According to r2SCAN+rVV10, BiSr4NTe in Cmcm has a theoretical Eg^dir of 0.91 eV and a theoretical Eg (with SOC) of 0.53 eV.
At the LDA level, ordered Mg0.5Zn0.5S in R-3m shows a cell volume per atom of 21.7 Å^3/atom.
According to BEEF-vdW, Pt3Nb in Pm-3m (+1% biaxial strain in the (001) plane) has a theoretical Eg of 0.00 eV.
According to vdW-DF3-opt2, copper-site cobalt in Cu3Nb4 in Cmmm (1 in 12) has an average DOS within approximately ±0.4 eV of the Fermi level of 0.937 states/eV per atom.
According to optB88-vdW, Al5P2As2Bi in R3m (-1% biaxial strain in the (0001) plane) has a cell volume per atom of 23.6 Å^3/atom.
According to r²SCAN, the (100) surface plane of Al4CoMn3 in P4/mmm (top layer a half layer of Al, then Mn3Co) has a WF of 4.12 eV.
According to r²SCAN, CdMg2Cs3F9 in P-3m1 has a ⟨V_Bader⟩(Cs) of 28.2 Å^3, a ⟨V_Bader⟩(Mg) of 4.8 Å^3, a ⟨V_Bader⟩(Cd) of 14.0 Å^3 and a ⟨V_Bader⟩(F) of 14.0 Å^3.
According to GGA-PBEsol, phosphorus-site selenium (next to 3 Nb and 3 Ti) in Nb3TiC2P2 in P3m1 (1 in 8) has an average DOS within approximately ±0.4 eV of the Fermi level of 0.308 states/eV per atom.
At the r2SCAN+rVV10 level, cubic HfO2(110)/ScNiSb(110) shows an ideal work of separation (W_sep) of 1.74 J/m2, a shortest interatomic distance across the interface of 2.06 Å and an interface dipole potential step ΔV of -1.53 eV.
According to r2SCAN+U, SrAgCu2F8 in I-4 has a ΔEf of -2.23 eV/atom.
At the r²SCAN level, Zr3Ni4Bi4 in I-42m shows a single-axis rms displacement u_rms (Zr, 0 K) of 0.035 Å, a single-axis rms displacement u_rms (Ni, 0 K) of 0.041 Å and a single-axis rms displacement u_rms (Bi, 0 K) of 0.030 Å.
At the HSE level, the (010) surface plane of Gd2NCl3 in Pbcn (top layer 0.5 Cl (out of NCl), then Gd, Cl, NCl0.5 (out of NCl) and Cl, from the bulk band edges) shows a valence band maximum below the vacuum level of 6.80 eV.
At the HSE level, InNaP2O7 in C2 shows a theoretical Eg of 5.87 eV.
According to GGA-PBEsol, Sn3SiSe5O3 in C2 (remark: doubtful: the cell and its end members may not have kept one structure) has a mixing enthalpy with respect to C222 Sn3SiO8 and C222 Sn3SiSe8 of 280.6 meV/atom.
At the HSE level, ordered Sn0.5Si2.5N4 in Pm (+6.75% shear strain between [010] and [001]) shows a mean nearest-neighbor separation of 1.744 Å, a smallest first-neighbour distance of tin of 1.924 Å and a largest Sn–ligand distance in the first coordination shell of 1.997 Å.
According to WC, FeRu2Ti3 in P4/mmm (at 12 GPa) has an average DOS within approximately ±0.2 eV of the Fermi level of 0.320 states/eV per atom.
At the r²SCAN level, Al3Zn4La2Si in P-4m2 shows a cell volume per atom of 19.6 Å^3/atom.
According to r2SCAN+rVV10, RbPSeS2 in Immm (at 300 K) has a κ-weighted median phonon group velocity for transport along the most conductive direction of 1.9 km s⁻¹ and a median phonon lifetime (heat-carrying modes, κ_max direction) of 2.6 ps.
According to r²SCAN, Zr2TiPtN in P4/mmm has an Im ε_inter at ħω = 0.5 eV of 37, an Im ε_inter at ħω = 0.75 eV of 27, an Im ε_inter at ħω = 1 eV of 27, an Im ε_inter at ħω = 1.25 eV of 27, an Im ε_inter at ħω = 1.5 eV of 25 and an Im ε_inter at ħω = 2 eV of 17.
At the HSE12s level, silver-site cadmium (site 1 of 3) in Ag5Pt3 in R-3m (1 in 20) shows an average DOS within approximately ±0.4 eV of the Fermi level of 0.297 states/eV per atom.
According to r2SCAN+rVV10, RhPt2Te6 in P-31m has an elastic modulus c11 of 161 GPa, an elastic modulus c12 of 53.3 GPa, an elastic modulus c13 of 31.2 GPa, an elastic modulus c33 of 58.8 GPa, an elastic modulus c44 of 31.8 GPa and an elastic modulus c15 of 15.4 GPa.
At the HSE level, UAcCa2O6 in R3 shows a theoretical Eg^dir of 4.01 eV.
At the r2SCAN+rVV10 level, C14H12BrNO in P-1 shows an energy separation ΔE to the next valence band of 0.05 eV.
According to r2SCAN+rVV10, NpGaCs2Br6 in C2/m has an average electron effective mass of 43.00 mₑ.
At the r2SCAN+U level, MoGaO3 in C2/c shows a net magnetic moment μ of 0.00 μB per atom.
According to r2SCAN+rVV10, AgCsTeS3 in P21/c has an energy above hull (E_hull) of 0.0 meV/atom, a cohesive energy of the solid of 3.15 eV/atom, a theoretical density of 4.43 g/cm3 and an energy of formation including the spin-orbit interaction of -0.527 eV/atom.
At the r2SCAN+rVV10 level, BaGeAs2 in I-42d shows an energy above hull (E_hull) of 43 meV/atom, a cohesive energy of the solid of 3.83 eV/atom and a theoretical density of 5.35 g/cm3.
According to r²SCAN, Sc6Y2O in I4/mmm has a cell volume per atom of 23.8 Å^3/atom.
According to r²SCAN, PaMnO5 in C2/c has a net magnetic moment μ of 0.29 μB per atom.
According to PET-OMAD-S (machine-learned potential), AlIn4P4As in Imm2 has a cell volume per atom of 24.8 Å^3/atom.
At the r²SCAN level, Pa2Rb3H2O5 in I4/mmm shows a degree of spin polarization of the current of 100 %.
According to OFR2, Ni3Ti in Fmmm has a cell volume per atom of 11.4 Å^3/atom. In the lab, Ni3Ti (P63/mmc) shows a volume of 11.67 Å³/atom (diffraction).